Calculations on CdAlAsS (Pmn21, no. 31) with r²SCAN yield a calculated least direct gap of 1.78 eV.
Calculations on Cs2OsBrCl5 (I4mm, no. 107) with HSE yield a calculated least direct gap of 1.49 eV.
With r2SCAN+rVV10, we obtain for potassium lanthanum niobium chloride (KLaNb6Cl18) (R3, no. 146) a calculated least direct gap of 1.21 eV.
Calculations on MgSiN2 (R-3m) with HSE yield a calculated least direct gap of 6.72 eV. When MgSiN2 (Pna21) is measured, the smallest direct gap is 6.35 eV (film, optical transmittance).
With GW (G0W0@r2SCAN), we obtain for barium tungsten oxide (Ba2WO5) (Pnma, no. 62) a calculated least direct gap of 4.75 eV, a quasiparticle weight at valence top of 0.75, a quasiparticle weight at conduction bottom of 0.80, a calculated band gap with spin-orbit coupling of 4.68 eV and a calculated least direct gap with spin-orbit coupling of 4.72 eV. Measurements on it find a band gap of 3.9 eV (powder, UV-vis diffuse reflectance).
Calculations on calcium aluminum fluoride (Ca2AlF7) (Pnma, no. 62) with HSE yield a calculated least direct gap of 9.60 eV.
Calculations on β-iron(II) sulphate with HSE yield a calculated least direct gap of 4.25 eV.
Calculations on carborundum (SiC) (P63, no. 173) with HSEsol yield a calculated least direct gap of 3.27 eV, a density of 3.23 g/cm³ and an energy above competing phases of 40 meV/atom. When SiC (cubic, F-43m) is measured, the smallest direct gap is 6.0 eV (300 K). When SiC (hexagonal, P63mc) is measured, the density is 3.17 g/cm³ (single crystal).
Calculations on wurtzite beryllium monosulfide with HSE yield a calculated least direct gap of 6.24 eV.
With HSE, we obtain for lithium strontium niobium phosphide (Li3Sr2NbP4) (P-3m1, no. 164) a calculated least direct gap of 1.20 eV, a density of 3.10 g/cm³ and an energy above competing phases of 61 meV/atom.
With HSE, we obtain for rubidium bismuth uranium selenide (Rb3Bi3USe8) (R-3m, no. 166) a calculated least direct gap of 2.16 eV.
With HSE, we obtain for C17H9ClN2O2 (P-1) a calculated least direct gap of 3.31 eV and a calculated band gap with spin-orbit coupling of 3.31 eV.
With HSE, we obtain for C26H48N2O4 (P-1, no. 2) a calculated least direct gap of 4.79 eV and a calculated band gap with spin-orbit coupling of 4.77 eV.
Calculations on lanthanum yttrium oxide (LaY7O12) (C2/c, no. 15) with GW (G0W0@r2SCAN) yield a calculated least direct gap of 6.09 eV, a quasiparticle weight at valence top of 0.77, a quasiparticle weight at conduction bottom of 0.84, a calculated band gap with spin-orbit coupling of 6.01 eV and a calculated least direct gap with spin-orbit coupling of 6.07 eV.
With HSE, we obtain for francium uranium selenide (Fr2USe3) (Cmcm, no. 63) a calculated least direct gap of 2.66 eV.
Calculations on BaSiS3 (P21/c) with HSE yield a calculated least direct gap of 4.07 eV and a calculated band gap with spin-orbit coupling of 3.91 eV.
Calculations on NaAgC5O5·2H2O (Pbcm, no. 57) with HSE yield a calculated least direct gap of 2.56 eV and a calculated band gap with spin-orbit coupling of 2.50 eV.
Calculations on BaInSiH (P3m1, no. 156) with HSE yield a calculated least direct gap of 1.40 eV and a calculated band gap with spin-orbit coupling of 0.91 eV.
With HSE, we obtain for C20H19Br (Pc, no. 7) a calculated least direct gap of 3.85 eV and a calculated band gap with spin-orbit coupling of 3.83 eV.
With HSE, we obtain for strontium iron iodide (SrFe2I8) (C2/m, no. 12) a calculated least direct gap of 2.14 eV and a calculated band gap with spin-orbit coupling of 2.05 eV.
Calculations on C16H11ClOSe (P-1, no. 2) with HSE yield a calculated least direct gap of 3.75 eV and a calculated band gap with spin-orbit coupling of 3.67 eV.
With HSE, we obtain for Rb2CuICl3 (Aea2, no. 41) a calculated least direct gap of 2.34 eV and a calculated band gap with spin-orbit coupling of 2.31 eV.
With r²SCAN, we obtain for Er(SeO3)F (P21/c, no. 14) (remark: 4f levels left out) a calculated least direct gap of 5.01 eV.
With HSE, we obtain for TlCuIO6 (P312, no. 149) a calculated least direct gap of 0.54 eV.
With r²SCAN, we obtain for β-sodium vanadium trioxide a calculated least direct gap of 3.03 eV. As measured, NaVO3 (C2/c) has a band gap of 3.1 eV (powder, 295 K, diffuse reflectance).
With HSE, we obtain for Li2Ag4Mg3Cd3F18 (P4/mbm, no. 127) a calculated least direct gap of 3.50 eV.
With r2SCAN+rVV10, we obtain for C12H11BrO4 (P-1, no. 2) a calculated least direct gap of 2.06 eV.
With HSE, we obtain for Cr2(PO4)3 (R-3, no. 148) a calculated least direct gap of 0.64 eV.
With HSE, we obtain for Ge5Te4S (Imm2, no. 44) a calculated least direct gap of 0.68 eV.
Calculations on ZnIn2SeS3 (P1, no. 1) with HSE yield a calculated least direct gap of 2.37 eV and a calculated band gap with spin-orbit coupling of 2.34 eV.
With HSE, we obtain for TlSeS (C2) a calculated least direct gap of 1.67 eV, a calculated band gap with spin-orbit coupling of 1.24 eV and a calculated least direct gap with spin-orbit coupling of 1.50 eV.
Calculations on SrCeTcN4 (P21/m) with HSE yield a calculated least direct gap of 1.89 eV.